UCr2Si2 (space group I4/mmm) by DFT (r2SCAN) -> shear modulus 62 GPa
ReO2 (space group Pa-3) by DFT (PBE) -> net magnetic moment 0.00 μB per atom
ZnSiN2 (space group R-3m) by DFT (PBE) -> volume 8.8 Å³ per atom
ZnMgO2 (space group P4mm) by DFT (PBEsol) -> static dielectric constant 15.9
Ga5In3Te3Se5 (space group P3m1) by PBE+D3(BJ) -> volume 28.2 Å³ per atom
Co3Au (space group Pm-3m), +4.5% uniaxial strain along [111], other dimensions held by DFT (PBEsol) -> calculated band gap 0.00 eV
TlGaSe2 (space group I4/mcm) by DFT (r2SCAN) -> volume 26.7 Å³ per atom [experimental value: volume = 26.01 Å³/atom (diffraction)]
FeLi2O3 (space group Immm) by r2SCAN+U -> formation energy -1.82 eV per atom
Sn2TeS (space group Pmn21) by DFT (PBE) -> volume 29.9 Å³ per atom
wurtzite AlN (space group P63mc), -1.5% uniaxial deformation along [11-20] by GW (G₀W₀@PBEsol) -> calculated smallest direct gap 5.877 eV [experimental value: unstrained AlN (wurtzite, P63mc): band gap = 6.2 eV (300 K, direct)]
Mn3Ir3Ga2B (space group P-62m) by DFT (r2SCAN) -> density 12.48 g/cm³, energy above competing phases 5 meV/atom, cohesive energy 5.25 eV/atom, states at Fermi level 0.28 per eV per atom
Zr3Sb (space group Pm-3n) by r2SCAN+rVV10 -> width of the hyperbolic range of photon energy 0.00 eV, chroma C* 12, lightness L* 81, redness a* -3, yellowness b* 12, least plasma energy over polarisations 4.16 eV
GaInScN3 (space group P3m1) by PET-MAD-S 1.6 (machine-learned potential) (remark: without LO-TO splitting) -> highest zone-center phonon frequency 649 cm⁻¹
SnPt2Hf (space group Fm-3m) by DFT (r2SCAN) -> formation energy -0.80 eV per atom
KICl (space group I4/mmm) by r2SCAN+rVV10 -> net magnetic moment 0.00 μB per atom
Ti2Cl3Br3 (space group Cm), 2D form, layer count 1 by PBE+D3(BJ) -> cleavage energy 0.23 J/m²
InTeCl (space group C2/m) by r2SCAN+rVV10 -> density-of-states mass of the electrons 0.41 mₑ, electron mass in the lightest direction 0.28 mₑ, electron mass in the heaviest direction 0.66 mₑ, electrons' distance to the next band at their edge 1.91 eV, density-of-states mass of the holes 4.07 mₑ, hole mass in the lightest direction 0.60 mₑ
B2 ScCu (space group Pm-3m) by PET-OMAD-S (machine-learned potential) -> shear modulus (Hill average) 40.72 GPa, Young's modulus (Hill average) 106.2 GPa, elastic constant C11 126.0 GPa, elastic constant C12 72.50 GPa, elastic constant C44 53.97 GPa, Poisson's ratio (Hill average) 0.304
LaCrOSe2 (space group Pnma) by DFT (PBE) -> net magnetic moment 0.60 μB per atom
TlKSe (space group P4/nmm) by a calculation of effective masses (r2SCAN on HSE06's structure, without spin-orbit coupling) -> hole mass in the lightest direction 0.72 mₑ, hole mass in the heaviest direction 1.17 mₑ, holes' distance to the next band at their edge 0.16 eV, electrons' least distance to the next band, among the states near their edge 0.00 eV, holes' least distance to the next band, among the states near their edge 0.00 eV, mean mass of the heavier carrier in r2SCAN 0.83 mₑ
LiPF6 (space group R-3) by DFT (PBEsol) -> lowest optical phonon at the zone centre (negative if imaginary) 82.08 cm⁻¹
M'-TaYO4, neutral Y on the Ta site, 24-atom supercell, referenced to the pure elements by DFT (r2SCAN) -> formation energy 4.19 eV
2H-SnS2 (space group P-3m1), -0.8% biaxial strain in the (0001) plane by PBE+D3(BJ) -> static dielectric constant 15.0 [experimental value: unstrained SnS2 (P-3m1): static permittivity = 6.2 (along c, infrared reflectivity)]
VNaO2 (space group P63/mmc) by DFT (r2SCAN) -> density 4.26 g/cm³
Cu2HfSr3Sb4 (space group I-42d) by DFT (r2SCAN) -> net magnetic moment 0.00 μB per atom
ZnFeMn2N (space group P4/mmm) by DFT (r2SCAN) -> volume 11.9 Å³ per atom
Hf3Sr2BaO9 (space group P4/mmm), neutral vacant Hf site (site 1 of 2), periodic cell with 30 atoms by DFT-LDA (remark: doubtful: the moment doesn't fit the electron count, so bands are partly filled on this k-mesh) -> calculated widest gap near the Fermi level 3.295 eV, calculated gap between filled and empty levels 0.000 eV
GaInN2 (space group R-3m), external pressure of 4 GPa by DFT (PBEsol) (remark: without LO-TO splitting) -> highest zone-center phonon frequency 579 cm⁻¹
SnCuO2 (space group P4mm), 2D form, layer count 1 by rev-vdW-DF2 -> cleavage energy 0.25 J/m²
Na2KBN2 (space group I4/mmm) by the Bethe-Salpeter equation (on r2SCAN's bands) -> binding energy of the lowest singlet exciton by the Bethe-Salpeter equation 0.838 eV, height of the first bright exciton above the lowest singlet 635 meV, separation of the lowest singlet from the first that isn't dark 635 meV, height of the lowest singlet exciton above the lowest triplet 178.0 meV
GaTc3Th2 (space group Cmcm) by DFT (PBEsol) -> logarithmic mean energy of the phonons that couple 11.8 meV, London penetration depth without defects 87 nm, coherence length without defects 29 nm, spread of the superconducting gap over the Fermi surface 37 %, product of λ and the phonons' mean square energy 184 meV²
Ga2ZrTe4 (space group P-3m1) by hybrid DFT (HSE06) -> calculated least direct gap 0.91 eV